Formula; Symmetry; Case; experiment; Theory; Computed bandgap energy [eV]
Ge1 P1; R3m; ultrathin sheet, 2-layer-thick film; bulk Ge1 P1 (C2/m): band gap 0.9 eV; BEEF-vdW; 0.82
Al3 Ca1 Lu1 O7; P2_1; -; -; HSE06; 5.80